DFT results

- LuKRb₂F₆ [No. 14]: DFT-r2SCAN volume 19.4 Å³/atom
- GaAl2BN4 [I-42m]: PET-MAD-S 1.6+D3(BJ) (machine-learned potential) volume 9.2 Å³/atom
- AgScS2 [P-3m1]: r²SCAN+rVV10 volume 19.1 Å³/atom
- B₂AsSb [No. 115], at 4 GPa: DFT-PBEsol volume 15.2 Å³/atom
- CaF2-type nickel disilicide: PET-OMAD-S (machine-learned potential) volume 13.1 Å³/atom; vs observed: volume = 13.17 Å³/atom (diffraction)
- CrZnF₅ [No. 15]: r²SCAN+U volume 12.1 Å³/atom
- Ag₃NaTe₂ [No. 164]: HSEsol volume 31.1 Å³/atom
- PdAg2 [I4/mmm]: DFT-PBEsol volume 15.8 Å³/atom